Task: estimate the PET-OMAD-S (machine-learned potential) result for BeZn3Se4 (P-43m).
Answer: mean coefficient of linear thermal expansion at T = 300 K 7.788 ppm/K, average Grüneisen parameter at 300 K 0.838, heat capacity at 300 K under constant pressure 183.52 J/(mol K) and absolute entropy at 298.15 K 259.28 J/(mol K)

Task: estimate the PBEsol, quasi-harmonic to first order, at constant pressure, with the electrons' part, if any result for Y5NiPb3 (P63/mcm).
Answer: heat capacity at constant pressure at 300 K by PBEsol 226.8 J/(mol K)

Q: What does harmonic phonons (r2SCAN, with PBEsol+U's Born charges) give for Cu3Mo2O9 (P-1)?
A: The upper bound over lower bound of the lowest forbidden phonon frequency range (DFT-r2SCAN, 1 if there is none) is 1.02, the highest r2SCAN phonon frequency is 977 cm⁻¹, the lowest zone-centre optical mode frequency calculated with r2SCAN (negative if imaginary) is 46 cm⁻¹ and the C_V(298 K) from r2SCAN harmonic phonons is 263 J/(mol K).

Task: estimate the PET-OMAD-S (machine-learned potential) result for Ni3InN (Pm-3m).
Answer: frequency of the lowest Γ-point optical mode (negative values denote imaginary frequencies) 126.5 cm⁻¹, mean coefficient of linear thermal expansion at T = 300 K 11.29 ppm/K, average Grüneisen parameter at 300 K 2.017, heat capacity at 300 K under constant pressure 111.65 J/(mol K) and absolute entropy at 298.15 K 144.90 J/(mol K)

Task: estimate the a learned potential, harmonic, at constant volume, on a structure that the potential relaxed and DFT didn't result for LuIr2B2 (Fddd).
Answer: harmonic phonon heat capacity at 298 K calculated with a machine-learned potential 102.5 J/(mol K)

Q: What does PBEsol, quasi-harmonic to first order, at constant pressure, with the electrons' part, if any give for Ca3ErGa2 (Pmc21)?
A: The heat capacity at constant pressure at 300 K by PBEsol is 149.4 J/(mol K).

Q: What does PET-OMAD-S (machine-learned potential) give for PbSb2O6 (P-31m)?
A: The frequency of the lowest Γ-point optical mode (negative values denote imaginary frequencies) is 73.45 cm⁻¹, the mean coefficient of linear thermal expansion at T = 300 K is 6.891 ppm/K, the average Grüneisen parameter at 300 K is 0.816, the heat capacity at 300 K under constant pressure is 174.96 J/(mol K) and the absolute entropy at 298.15 K is 204.30 J/(mol K).

Task: estimate the PET-MAD, harmonic (on a structure that the potential relaxed and DFT didn't) result for TiIrH3 (Cmcm) (element: H).
Answer: ω_upper/ω_lower of the lowest phonon gap (MLIP, 1 if none) 1.69, zero-point vibrational energy (ZPVE) from a machine-learning interatomic potential 130.1 meV/atom, vibrational entropy at 298 K by a learned potential 74.5 J/(mol K), harmonic phonon heat capacity at 298 K calculated with a machine-learned potential 67.5 J/(mol K), average vibrational frequency of H from a machine-learning potential 1056 cm⁻¹ and single-axis rms vibrational amplitude of hydrogen at 298 K with a machine learning interatomic potential 0.150 Å

Q: What does PET-OMAD-S (machine-learned potential) give for Ga2PSb (P3m1)?
A: The frequency of the lowest Γ-point optical mode (negative values denote imaginary frequencies) is 51.89 cm⁻¹, the mean coefficient of linear thermal expansion at T = 300 K is 6.426 ppm/K, the basal-plane linear expansion coefficient α_⊥ at 300 K is 10.77 ppm/K, the CTE ∥ c at 300 K is -2.256 ppm/K, the average Grüneisen parameter at 300 K is 0.734 and the heat capacity at 300 K under constant pressure is 92.68 J/(mol K).

Task: estimate the r2SCAN, harmonic result for KCdAs (P63/mmc) (element: K).
Answer: upper bound over lower bound of the lowest forbidden phonon frequency range (DFT-r2SCAN, 1 if there is none) 1.26, DFT-r2SCAN zero point energy 20.6 meV/atom, r²SCAN-calculated S_vib at 298 K 132.6 J/(mol K), r2SCAN K-projected mean phonon frequency ⟨ω⟩ 103 cm⁻¹, mean force constant of K (r2SCAN) 26 N/m and RMS displacement of K along one axis at 0 K (r2SCAN) 0.0669 Å

Q: What does PBEsol, harmonic give for Li2PtSb (F-43m) (element: Sb)?
A: The ω_upper/ω_lower for the first phonon band gap (PBEsol, 1 if none) is 1.24, the ZPE (PBEsol) is 39.7 meV/atom, the vibrational entropy at 298 K (PBEsol) is 126.4 J/(mol K), the average Sb vibrational frequency (PBEsol) is 129 cm⁻¹, the average force constant of the Sb atoms from DFT-PBEsol is 145 N/m and the one-dimensional root mean square displacement of antimony atoms at 0 K (PBEsol) is 0.037 Å.

Q: What does PBEsol give for zinc-blende InAs (F-43m)?
A: The mean coefficient of linear thermal expansion at T = 300 K is 4.826 ppm/K, the average Grüneisen parameter at 300 K is 0.581, the heat capacity at 300 K under constant pressure is 47.68 J/(mol K) and the absolute entropy at 298.15 K is 78.42 J/(mol K).
Experimentally, it has a linear thermal expansion coefficient of 5.1 10⁻⁶/K (zincblende, 300 K), a Grüneisen parameter of 0.57 (high-temperature value, thermal expansion), a heat capacity of 47.8 J/(mol K) (300 K) and a standard entropy of 75.7 J/(mol K) (single crystal, 298 K).

Task: estimate the PET-OMat, anharmonic (SCPH), at 300 K, on a structure that the potential relaxed and DFT didn't result for Ca3GeO (P-62c) (temperature: 300).
Answer: V(300 K) from SCPH with an ML potential 21.91 A^3/atom and lattice vibrational entropy at T = 300 K (SCPH, ML force field) 156.0 J/(mol K)
Measurements on Ca3GeO (Pm-3m) find a volume of 21.14 Å³/atom (diffraction).

Q: What does PBEsol, quasi-harmonic to first order, at constant pressure give for SrPbZr2S6 (Pmc21)?
A: The heat capacity at constant pressure at 300 K by PBEsol is 237 J/(mol K).

Task: estimate the PBEsol result for Al2Mo (P4/mmm).
Answer: mean coefficient of linear thermal expansion at T = 300 K 4.181 ppm/K, average Grüneisen parameter at 300 K 0.712, heat capacity at 300 K under constant pressure 67.50 J/(mol K) and absolute entropy at 298.15 K 77.58 J/(mol K)
Experimentally, Al2Mo (phase not stated) has a linear thermal expansion coefficient of 10.1 10⁻⁶/K.

Q: What does a learned potential, harmonic, at constant volume, on a structure that the potential relaxed and DFT didn't give for Zn2P2Se6 (R-3)?
A: The harmonic phonon heat capacity at 298 K calculated with a machine-learned potential is 228 J/(mol K).